Simulation summary

| crystal | space group | case | functional | remark | result | lab value |
|---|---|---|---|---|---|---|
| ordered CdTe0.75S0.25 | No. 25 | - | r²SCAN+rVV10 | - | formation energy -0.56 eV atom⁻¹ | - |
| HgCu2Br4 | No. 121 | - | hybrid DFT (HSE06) | - | theoretical smallest direct gap 1.51 eV | - |
| NaMgScF6 | R3 | - | r²SCAN+U | - | cell volume per atom 13.2 Å³ per atom | - |
| LiPHF5 | No. 85 | - | hybrid DFT (HSE06) | - | theoretical smallest direct gap 9.77 eV | - |
| HfSiC2 | P-4m2 | - | AM05 | without LO-TO splitting | maximum zone-center phonon frequency (no LO-TO splitting) 749 1/cm | - |
| ThCs2TeO6 | No. 164 | - | DFT (r2SCAN) | - | D_calc 5.01 g/cm3; E_compound − E_competing phases 243 meV per atom; cohesion energy 4.75 eV atom⁻¹ | - |
| ZrMn6Sn4P2 | P6/mmm | - | DFT (r2SCAN) | - | maximum magnetic moment on an individual atom 3.61 μ_B; magnetisation μ_0M 0.00 T; magnitude of the spin polarization at the Fermi level 0.0 %; energy gain of the FM state over the most stable alternative spin configuration -44 meV per magnetic atom | - |
| ordered Hf0.5Zr0.5SeTe | No. 10 | nanosheet, thickness of 2 layers | rVV10 | - | cleavage energy 0.41 J/m^2 | - |
| LuBa2KSi2O8 | No. 15 | - | DFT (r2SCAN) | - | r2SCAN full-QHA average linear CTE at 300 K 13.5 ppm/°C; fraction of the positive contribution to thermal expansion canceled by modes with negative Grüneisen parameters at 300 K (r2SCAN) 0.0 %; r2SCAN mismatch in average coefficient of linear thermal expansion at 300 K against a target of 17 × 10⁻⁶/K 4.5 ppm/°C | - |
| sphalerite-type cadmium telluride | - | biaxial ε_∥ = +2%, (001) plane | SCAN | - | cell volume per atom 34.9 Å³ per atom | unstrained CdTe (F-43m): volume = 34.01 Å³/atom (diffraction) |
| scandium oxyfluoride (ScOF) | No. 11 | - | DFT (r2SCAN) | - | net magnetic moment μ 0.00 Bohr magnetons per atom | - |
| KAsS2 | No. 166 | - | DFT (PBEsol) | - | lowest Γ-point phonon frequency excluding acoustic modes (imaginary reported as negative) 57.11 1/cm | - |
| MnCuLiS2 | No. 43 | transition: Néel | r²SCAN fit to orders, mean field | - | MFA antiferromagnetic transition temperature T_N by energy-mapping analysis 503 K | - |
| Sn2MgCaP4 | No. 82 | - | r²SCANh | - | cell volume per atom 26.8 Å³ per atom | - |
| hafnium trisulfide (HfS3) | No. 11 | biaxial ε_∥ = +1.5%, (001) plane | PBE0 | - | theoretical band-gap energy 2.96 eV | unstrained HfS3 (ZrSe3 type, P21/m): optical gap = 2.8 eV (optical absorption) |
| CaGeN2 | No. 122 | - | r²SCANh | - | net magnetic moment μ 0.00 Bohr magnetons per atom | - |
| Al3BO6 | No. 31 | - | hybrid DFT (HSE06) | - | net magnetic moment μ 0.00 Bohr magnetons per atom | - |
| Sc6BeZnN2 | Fm-3m | - | DFT (r2SCAN) | - | shear modulus of elasticity 91.7 GPa; elastic modulus (E) 217 GPa | - |
| ZnMgPI | No. 156 | under 8 GPa pressure | DFT (PBEsol) | - | hole conductivity effective mass (directional harmonic mean) 0.580 m_e | - |
| lithium tungsten oxide (Li2WO4) | No. 227 | - | DFT (PBE) | - | D_calc 5.56 g/cm3; E_compound − E_competing phases 10 meV per atom; cohesion energy 5.69 eV atom⁻¹ | - |
| BiSbSe3 | - | nanosheet | HSE06+D3(BJ) | - | theoretical smallest direct gap 1.492 eV | - |
| HInO2 | No. 31 | - | DFT (PBEsol) | - | Debye temperature Θ_D from the average sound velocity 507.4 K | - |
| HgZnTe2 | P3m1 | - | PET-OMAD-S (machine-learned potential) | - | lowest Γ-point phonon frequency excluding acoustic modes (imaginary reported as negative) 24.40 1/cm | - |
| PaTlK2Te4 | No. 121 | - | r²SCAN+rVV10 | - | formation energy -0.83 eV atom⁻¹ | - |